Simulation summary

W2Ni3Si (space group P63/mmc) by r2SCAN => stiffness matrix element C11 492 GPa, stiffness matrix element C12 165 GPa, stiffness matrix element C13 183 GPa, stiffness matrix element C33 549 GPa, stiffness matrix element C44 152 GPa
Cd₂Sn₂SbAs₃ (space group C2), neutral Sn vacancy defect, Sn-rich growth conditions by r²SCAN+rVV10 (remark: ends as Sb on Sn's site beside a vacancy of Sb) => ΔEf without atomic relaxation 4.16 eV
In2MnNiO6 (space group P21/c), (010) surface, 10.6 Å film by PBEsol => surface ionisation energy 5.53 eV
GaBAl₄N₆ (space group Cm) by r2SCAN => harmonic average of the effective mass of holes over crystal directions 0.653 m₀, ω_max(Γ) of the simulation cell 814.4 cm⁻¹, mixing energy relative to GaAl₂N₃ and BAl₂N₃ in the Imm2 structure 26.38 meV atom⁻¹
alpha-elemental gallium by r2SCAN (remark: without LO-TO splitting) => maximum zone-center phonon frequency (no LO-TO splitting) 242 cm⁻¹; vs experiment: highest zone-centre phonon = 246 cm⁻¹ (Raman scattering)
BiSb₂As (space group R3m) by r²SCAN+rVV10 => EFG Vzz (Bi) -3.70 ×10²¹ V/m², EFG asymmetry parameter η at the Bi site 0.00, Bi quadrupolar coupling constant CQ (absolute value) 37.7 MHz, highest zero-field quadrupole resonance frequency of the Bi nuclei 6.29 MHz, EFG Vzz (As) -4.99 ×10²¹ V/m², EFG asymmetry parameter η at the As site 0.00
YZn₂In₂ (space group I4/mmm) by r2SCAN => EFG Vzz (In) -7.94 ×10²¹ V/m², EFG asymmetry parameter η at the In site 0.00, In quadrupolar coupling constant CQ (absolute value) 148 MHz, highest zero-field quadrupole resonance frequency of the In nuclei 24.7 MHz
Hf₃Be₄C₅ (space group R3̄m) by r2SCAN => ρ 8.99 g cm⁻³, signed distance to the hull of all other phases (positive above) 39 meV atom⁻¹, E_coh per atom 6.68 eV per atom, density of states at the Fermi energy 0.07 per eV per atom
ZrGaSi₂ (space group Cmmm) by r2SCAN => ρ 5.19 g cm⁻³, signed distance to the hull of all other phases (positive above) 48 meV atom⁻¹, E_coh per atom 4.92 eV per atom, density of states at the Fermi energy 0.24 per eV per atom
Ce₂Br₂Cl₃ (space group C2/m) by r²SCAN+U => E_hull 0.0 meV atom⁻¹, ρ 4.75 g cm⁻³
Ba₃ZrFe₂O₉ (space group P3̄m1), K-for-Ba substitution (site 2 of 2), substitution level 1/9 by r2SCAN (remark: doubtful: the cells may differ in a second way, such as a distortion that only some of them made, so their differences needn't come from the stated change) => calculated width of the largest electronic gap close to EF 0.480 eV, calculated energy separation between the highest filled and lowest empty states 0.480 eV
In₃S₄ (space group C2/m) by r²SCAN+D4 => DOS within ~0.2 eV of EF 0.156 states/eV per atom
SrMgNiF₆ (space group P3̄1c) by r²SCAN+U and HSE06 => frequency ω of the strongest infrared-active mode 389 cm⁻¹, IR intensity of the most intense mode 900 km/mol, total intensity of the IR-active modes 2005 km/mol, maximum polar LO phonon wavenumber 541 cm⁻¹
TiRhAs (space group Pnma) by r²SCAN+DMFT at 600 K with a fixed double counting => magnetic-ion character at the poorer band edge in DMFT, set to 0 if gapless or if a wide band determines the gap 0.00 %
KGaSn (space group P6₃/mmc) by BEEF-vdW (remark: doubtful: the smearing may have much effect on the result) => lowest zone-center optical phonon frequency (negative if imaginary) -26.09 cm⁻¹
Ca2Ni3O8 (space group C2/m) by Boltzmann equation in r²SCAN+U => relative contribution of phonon coherences to the lattice thermal conductivity at 300 K (BTE, r2SCAN+U) 1.22 %, κL,max/κL,min at 300 K from the r²SCAN+U phonon BTE 1.59, r2SCAN+U BTE phonon thermal conductivity κph in the direction of poorest heat conduction at 300 K 14.81 W/mK, mean relative phonon linewidth at 300 K (BTE, r2SCAN+U) 0.64 %, directionally averaged κL at 300 K (BTE, r2SCAN+U) 19.84 W/mK
ZrPd₂Cu (space group I4/mmm) by EAM (force field) (remark: doubtful: it relaxed to a cell whose proportions differ from the given one's by over 8%; without LO-TO splitting) => maximum zone-center phonon frequency (no LO-TO splitting) 227 cm⁻¹
CeFe₂H₆ (space group P6/mmm) by r2SCAN => volume magnetization μ0M 0.89 T
PdHgF6 (space group R-3) by PBEsol => static dielectric constant ε0 7.7
PdPtF₆ (space group R3̄) by r2SCAN => Pugh's ratio B/G 1.94, longitudinal elastic wave velocity (vl) 3.31 km/s, shear-wave speed cs 1.83 km/s, average speed of sound 2.04 km/s, Debye temperature θD 258 K, minimum lattice thermal conductivity 0.70 W/mK
CaSn(SO4)2 (space group P-3m1), 119Sn Mössbauer spectrum by r2SCAN => Sn IS vs. CaSnO₃ or SnO₂ 4.63 mm/s, nuclear quadrupole splitting of Sn 0.31 mm/s, EFG Vzz (Sn) -3.74 ×10²¹ V/m², EFG asymmetry parameter η at the Sn site 0.00
Ti₃₈Zr₆₂ metallic glass by r2SCAN (remark: a learned potential made the glass; some cells are partly ordered; this method failed its lab check) => κ_total(100 K) 2.05 W/mK, κ_total(150 K) 2.89 W/mK, κ_total(200 K) 3.69 W/mK, κ_total(250 K) 4.49 W/mK, κ_total(400 K) 6.90 W/mK, κ_total(500 K) 8.54 W/mK
GdVO₃ (space group P1̄) by r²SCAN+U => slope of ln(magnetic moment) vs. ln(volume) 0.07, inverse volume compressibility 159 GPa
CaAu₂Sb₂ (space group P2₁/m) by r²SCAN+rVV10 => Re(ε) at 633 nm 4.9, ε2 at 633 nm 21